DFT results

According to HSE06, Mg$_2$CdZnTe$_4$ (space group Cm) has a shortest distance from Te to its first shell of neighbours of 2.683 Å and a longest distance from Te to its first shell of neighbours of 2.838 Å. At the r2SCAN level, LiMo$_2$SbO$_8$ (space group C2/c) shows a bulk over shear modulus of 1.48, a longitudinal sound speed of 4.95 km/s, a transverse sound speed of 2.95 km/s, a mean sound speed of 3.27 km/s, a Debye temperature of 422 K and a minimum lattice thermal conductivity of 1.1 W/(m K). At the r2SCAN level, Zr$_6$Ge$_2$B (space group P$\bar{6}$2m) shows a mean Bader basin volume (Zr) of 17.3 Å³, a mean Bader basin volume (Ge) of 25.2 Å³ and a mean Bader basin volume (B) of 17.3 Å³. At the r²SCAN+rVV10 level, HfZrNi$_2$Cu$_2$Al$_2$ (space group P3m1) (1/1 SL) shows a volume of 14.6 Å³ per atom. As measured, NaBiF6 (R-3) has a volume of 16.36 Å³/atom (diffraction). According to HSEsol, rhombohedral sodium hexafluorobismuthate (space group R3̄) has a volume of 17.7 Å³ per atom. According to r2SCAN, CsRbK$_2$Cd$_4$As$_4$ (space group C2/m) has a volume of 31.8 Å³ per atom. According to HSE06, KSrTiTaO$_6$ (space group P4mm) has a computed band gap of 3.03 eV. At the PBEsol level, Zn3SSeTe (space group Imm2) shows a highest zone-centre vibration of the computed cell of 282.7 cm⁻¹. According to r2SCAN, BiTa(P$_2$O$_7$)$_2$ (space group P2$_1$/c) has a density of 3.99 g/cm³. At the r2SCAN level, Nb$_3$Al$_5$ (space group P4/mmm) shows a lattice constant a of 3.961 Å and a lattice constant c of 8.286 Å. According to PBEsol, PtIrAl$_2$ (space group Fm$\bar{3}$m) has a volume of 13.9 Å³ per atom. According to r2SCAN, ScPt$_2$Si$_2$ (space group P4/nmm) has a bulk modulus of 176 GPa.